- NiO (R3̄m, no. 166), uniaxial strain ∥ [11̄00]: -2%: r²SCAN mean atomic volume 9.0 Å³ per atom; vs measured: unstrained NiO (Fm-3m): volume 9.12 Å³/atom (diffraction)
- Pb3Au2Zn2P4 (P-3m1): r²SCAN mean atomic volume 21.8 Å³ per atom
- Ir2PdGa (P4/mmm): GGA-PBEsol mean atomic volume 14.1 Å³ per atom
- In7Te (Fm-3m), -1.5% uniaxial strain along [110]: HSE (remark: doubtful: the k-mesh, or the interpolation on it, may be too coarse) mean atomic volume 28.3 Å³ per atom
- CrNbO₆Zr (P4₂nm, no. 102): r2SCAN+U mean atomic volume 11.5 Å³ per atom
- La₄RuZn₃ (Pmm2, no. 25): HSE mean atomic volume 26.8 Å³ per atom
- Hg3Cu7 (C2/m): PET-MAD-S 1.6 (machine-learned potential) mean atomic volume 14.3 Å³ per atom
- La2Au4GaSn3 (P-4m2): r²SCAN mean atomic volume 23.5 Å³ per atom
- Pd₄Sb₄Ti₂Zr (I4̄2m, no. 121): r²SCAN mean atomic volume 21.8 Å³ per atom
- omeiite (OsAs2) (Pnnm): r²SCAN mean atomic volume 17.1 Å³ per atom; vs measured: volume 16.66 Å³/atom (298 K, diffraction)